First-principles data

When monoclinic TlCdAsTe<sub>3</sub> (space group Pc) is calculated with DFT-r2SCAN, the cell volume per atom is 33.6 Å³ per atom.
When monoclinic B<sub>2</sub>NP (space group Cm) (uniaxial strain ε = +1.5% along [010]) is calculated with DFT (LDA), the cell volume per atom is 9.6 Å³ per atom.
When KNO3 (space group R3m) (at 8 GPa) is calculated with PET-MAD-S 1.6+D3(BJ) (machine-learned potential), the cell volume per atom is 11.6 Å³ per atom. Measurements on KNO3 (R3m) at ambient pressure find a volume of 15.92 Å³/atom (diffraction).
We ran DFT-r2SCAN on orthorhombic CsK<sub>3</sub>AuBi (space group Cmcm) and found that its cell volume per atom is 39.8 Å³ per atom.
When hexagonal LiNbO<sub>2</sub> (lithium niobite) (space group P6<sub>3</sub>/mmc) is calculated with DFT-PBEsol, the cell volume per atom is 9.4 Å³ per atom. In the lab, it shows a volume of 9.66 Å³/atom (diffraction).
When monoclinic Rb<sub>2</sub>K<sub>2</sub>RhO<sub>4</sub> (space group C2/m) is calculated with DFT-r2SCAN, the cell volume per atom is 20.0 Å³ per atom.
We ran DFT-r2SCAN on rhombohedral RbScS<sub>2</sub> (space group R-3m) and found that its cell volume per atom is 24.4 Å³ per atom. Experiment gives RbScS2 (R-3m) a volume of 23.98 Å³/atom (293 K, diffraction).
When orthorhombic NbPd<sub>2</sub> (space group Immm) is calculated with optB88-vdW, the cell volume per atom is 15.9 Å³ per atom.
When orthorhombic BaBiCuS<sub>3</sub> (space group Cmcm) is calculated with DFT-r2SCAN, the cell volume per atom is 24.1 Å³ per atom.
When α2-trititanium aluminide is calculated with DFT-PBEsol, the cell volume per atom is 16.1 Å³ per atom. Measurements on it find a volume of 16.72 Å³/atom (300 K, diffraction).
When monoclinic Ca<sub>2</sub>CrVO<sub>6</sub> (space group P2<sub>1</sub>/c) is calculated with r2SCAN+U, the cell volume per atom is 10.6 Å³ per atom.
When A-lanthanum(III) oxide (uniaxial strain ε = -1% along [11-20]) is calculated with PET-MAD-S 1.6 (machine-learned potential), the cell volume per atom is 16.3 Å³ per atom. Measurements on unstrained La2O3 (Ia-3) find a volume of 18.62 Å³/atom (diffraction).